Simulation summary

## In₄Zr₃Sc₅N₄ (P3m1, no. 156)
PBEsol results
cell volume per atom: 16.9 Å³/atom

## SnCuLi₂ (F4̄3m, no. 216)
PBEsol results
cell volume per atom: 15.0 Å³/atom
experiment: volume = 15.49 Å³/atom (diffraction)

## CdNdAsO (P4/nmm, no. 129)
PBE results
cell volume per atom: 20.5 Å³/atom

## rock-salt TiN (Fm-3m), -0.5% biaxial strain in the (110) plane
PBE results
cell volume per atom: 9.5 Å³/atom
experiment: unstrained TiN (Fm-3m): volume = 9.51 Å³/atom (diffraction)

## VS (P6₃/mmc, no. 194)
PBE results
cell volume per atom: 13.3 Å³/atom
experiment: VS (Pnma): volume = 14.11 Å³/atom (diffraction)

## CrFeK₄O₈ (P2₁/m, no. 11)
r²SCAN+U results
cell volume per atom: 16.4 Å³/atom

## Li₃GeO (P4/mmm, no. 123)
r²SCAN results
cell volume per atom: 12.2 Å³/atom

## WNaSbO₆ (R3, no. 146)
r²SCAN results
cell volume per atom: 12.2 Å³/atom

## Nb, at 5 GPa
GFN1-xTB (tight binding) results
cell volume per atom: 18.3 Å³/atom
experiment: Nb (Im-3m) at ambient pressure: volume = 18.07 Å³/atom (diffraction)

## Ir₄Rh₅Ti (R3̄m, no. 166)
r²SCAN results
cell volume per atom: 14.0 Å³/atom

## rutile GeO2 (P42/mnm)
PET-OMat-S+D3(BJ) (machine-learned potential) results
cell volume per atom: 9.6 Å³/atom
experiment: volume = 9.21 Å³/atom (diffraction)

## Fe₂CaP₂ (I4/mmm, no. 139)
PBE results
cell volume per atom: 14.6 Å³/atom
experiment: volume = 14.84 Å³/atom (diffraction)